First-principles data

Co2Se3 [P21/m], -0.5% uniaxial strain along [001] by r2SCAN meta-GGA -> lattice parameter a 6.137 angstrom, b 3.499 angstrom, c-axis lattice parameter 8.239 angstrom, calculated density 6.834 g/cc, mean nearest-neighbor separation 2.347 angstrom, shortest bond length from Co to its first coordination sphere 2.325 angstrom
cubic caesium silver bismuth chloride by optB88-vdW -> lattice parameter a 10.796 angstrom; vs experiment: a = 10.793 Å (293 K, diffraction)
rock-salt caesium fluoride by vdW-DF2 -> lattice parameter a 6.127 angstrom; vs experiment: a = 6.02 Å (293 K)
Ag<sub>2</sub>Ca<sub>2</sub>CuNi<sub>7</sub> [Pm] by r2SCAN meta-GGA -> lattice parameter a 4.918 angstrom, b 4.894 angstrom, c-axis lattice parameter 6.936 angstrom, calculated density 7.662 g/cc, mean nearest-neighbor separation 2.573 angstrom, cell angle beta (conventional cell) 90.25 deg
CoF<sub>6</sub>Ru [R-3], at 3 GPa by r2SCAN meta-GGA -> lattice parameter a 4.846 angstrom, c-axis lattice parameter 13.63 angstrom, calculated density 4.922 g/cc, mean nearest-neighbor separation 1.937 angstrom, mean Ru-site bond distance (CN = 6) 1.931 angstrom
Al<sub>2</sub>Ga<sub>2</sub>NP<sub>3</sub> [Cm] by HSE06 hybrid DFT -> lattice parameter a 12.21 angstrom, b 3.663 angstrom, c-axis lattice parameter 6.369 angstrom, calculated density 3.560 g/cc, mean nearest-neighbor separation 2.145 angstrom, cell angle beta (conventional cell) 100.5 deg
AlGa<sub>2</sub>Ir<sub>2</sub>NiTi<sub>3</sub> [Amm2] by r2SCAN meta-GGA -> lattice parameter a 3.012 angstrom, b 12.35 angstrom, c-axis lattice parameter 7.076 angstrom, calculated density 9.505 g/cc, mean nearest-neighbor separation 2.541 angstrom
ScSn<sub>2</sub>Y [Pm] by r2SCAN meta-GGA -> lattice parameter a 4.384 angstrom, b 4.220 angstrom, c-axis lattice parameter 5.984 angstrom, calculated density 5.985 g/cc, mean nearest-neighbor separation 3.014 angstrom, mean separation ⟨d⟩ between scandium and its 9 closest neighbors 3.252 angstrom
YCuSnS3 [Ama2] by DFT (PBEsol) -> lattice parameter a 10.09 angstrom, b 12.68 angstrom, c-axis lattice parameter 3.880 angstrom, calculated density 4.914 g/cc, mean nearest-neighbor separation 2.447 angstrom
HgS<sub>2</sub>Sn [C2] by DFT (PBEsol) -> lattice parameter a 6.776 angstrom, b 4.422 angstrom, c-axis lattice parameter 6.508 angstrom, calculated density 6.713 g/cc, mean nearest-neighbor separation 2.559 angstrom, cell angle beta (conventional cell) 103.4 deg
ordered GeS<sub>0.25</sub>Se<sub>0.5</sub>Te<sub>0.25</sub> [P4/mmm] by r2SCAN meta-GGA -> lattice parameter a 4.020 angstrom, c-axis lattice parameter 11.28 angstrom, calculated density 5.540 g/cc, mean nearest-neighbor separation 2.748 angstrom
GaY<sub>2</sub>Zn [Immm] by r2SCAN meta-GGA -> lattice parameter a 5.034 angstrom, b 5.039 angstrom, c-axis lattice parameter 7.132 angstrom, calculated density 5.744 g/cc, mean nearest-neighbor separation 3.085 angstrom, mean separation ⟨d⟩ between gallium and its 8 closest neighbors 3.086 angstrom
TiAlO3 [R-3] by r2SCAN meta-GGA -> lattice parameter a 4.895 angstrom, c-axis lattice parameter 13.76 angstrom, calculated density 4.287 g/cc, mean nearest-neighbor separation 1.886 angstrom, shortest bond length from O to its first coordination sphere 1.855 angstrom, maximum first-shell O–neighbour separation r<sub>max</sub> 2.103 angstrom
FeGe<sub>3</sub>Ir<sub>4</sub>Sr<sub>2</sub> [P-4m2], -0.75% uniaxial strain along [110] by DFT (PBEsol) -> lattice parameter a 4.185 angstrom, c-axis lattice parameter 10.36 angstrom, calculated density 11.15 g/cc, mean nearest-neighbor separation 2.624 angstrom, shortest bond length from Fe to its first coordination sphere 2.479 angstrom, maximum first-shell Fe–neighbour separation r<sub>max</sub> 2.479 angstrom
CaCl<sub>4</sub>Cs<sub>2</sub> [I4/mmm] by r2SCAN meta-GGA -> lattice parameter a 5.379 angstrom, c-axis lattice parameter 17.32 angstrom, calculated density 2.966 g/cc, mean nearest-neighbor separation 2.918 angstrom
tetragonal AlPt<sub>3</sub> [P4/mbm] by r2SCAN meta-GGA -> lattice parameter a 5.471 angstrom, c-axis lattice parameter 7.882 angstrom; vs experiment: a = 5.465, c = 7.804 Å (GaPt3 type, powder XRD with LaB6 standard)
Co<sub>4</sub>N (tetracobalt nitride) [Pm-3m], +1.5% biaxial strain in the (111) plane by r2SCAN meta-GGA -> lattice parameter a 3.722 angstrom, calculated density 8.046 g/cc, mean nearest-neighbor separation 2.010 angstrom, shortest bond length from Co to its first coordination sphere 1.861 angstrom, maximum first-shell Co–neighbour separation r<sub>max</sub> 2.659 angstrom, out-of-plane strain normal to (111) -1.571 %; vs experiment: unstrained Co4N (Pm-3m): a = 3.738 Å
α-P4S3 [Pnma] by DFT (PBE) (remark: it relaxed far from the starting structure) -> lattice parameter a 11.366 angstrom, b 10.285 angstrom, c-axis lattice parameter 16.640 angstrom; vs experiment: a = 10.456, b = 9.548, c = 13.625 Å (diffraction, on the paper's own axes)
N<sub>3</sub>TiVZr [P3m1], Ta-on-Zr substitution, 1 in 4 by r2SCAN meta-GGA (remark: doubtful: the cells may differ in a second way, such as a distortion that only some of them made, so their differences needn't come from the stated change) -> lattice parameter a 3.062 angstrom, c-axis lattice parameter 7.404 angstrom, average bond length at the dopant site (6 nearest neighbors) 2.217 angstrom, atomic volume change ΔΩ/Ω<sub>0</sub> -0.572 %
In<sub>2</sub>N<sub>4</sub>ScY [P4/mmm], +2.4% biaxial strain in the (001) plane by r2SCAN meta-GGA -> lattice parameter a 4.796 angstrom, c-axis lattice parameter 4.630 angstrom, calculated density 6.541 g/cc, mean nearest-neighbor separation 2.315 angstrom, shortest bond length from Y to its first coordination sphere 2.315 angstrom, maximum first-shell Y–neighbour separation r<sub>max</sub> 2.398 angstrom
ClSbSe [P6<sub>3</sub>mc] by rev-vdW-DF2 -> lattice parameter a 4.001 angstrom, c-axis lattice parameter 12.24 angstrom, calculated density 4.622 g/cc, mean nearest-neighbor separation 2.827 angstrom
CaYPt2 [Amm2] by r2SCAN meta-GGA -> lattice parameter a 4.318 angstrom, b 3.887 angstrom, c-axis lattice parameter 10.67 angstrom, calculated density 9.627 g/cc, mean nearest-neighbor separation 2.867 angstrom
C<sub>5</sub>GeSi<sub>4</sub>Sn<sub>2</sub> [P2] by r2SCAN meta-GGA -> lattice parameter a 4.772 angstrom, b 4.776 angstrom, c-axis lattice parameter 7.433 angstrom
tetragonal SrSnO3 [I4/mcm] by HSE06 hybrid DFT -> lattice parameter a 5.676 angstrom, c-axis lattice parameter 8.216 angstrom, calculated density 6.382 g/cc, mean nearest-neighbor separation 2.160 angstrom, shortest bond length from O to its first coordination sphere 2.049 angstrom, maximum first-shell O–neighbour separation r<sub>max</sub> 2.054 angstrom; vs experiment: SrSnO3 (orthorhombic, Pnma): density 6.56 g/cm³ (powder, X-ray density)